MoSi2 (tetragonal, I4/mmm, 6 atoms per cell) was studied experimentally, and its volume of the unit cell equals 80.67 Å³.

YbOI (PbFCl type, P4/nmm, Z = 2, X-ray powder diffraction) was studied experimentally, and its volume of the unit cell equals 137.2 Å³.

As measured, Tl3PS4 (Pnma, 32 atoms per cell, diffraction) is found to have a volume of the unit cell of 848.8 Å³.

Sr2Nb2O7 (Cmc21, Z = 4, diffraction) was studied experimentally, and its volume of the unit cell equals 597.4 Å³.

As measured, TaZn2 (MgZn2 type (C14), P63/mmc, Z = 4) is found to have a volume of the unit cell of 182.8 Å³.

As measured, NaInO2 (CsCl2I type, R-3m, hexagonal axes, Z = 3) is found to have a volume of the unit cell of 148.2 Å³.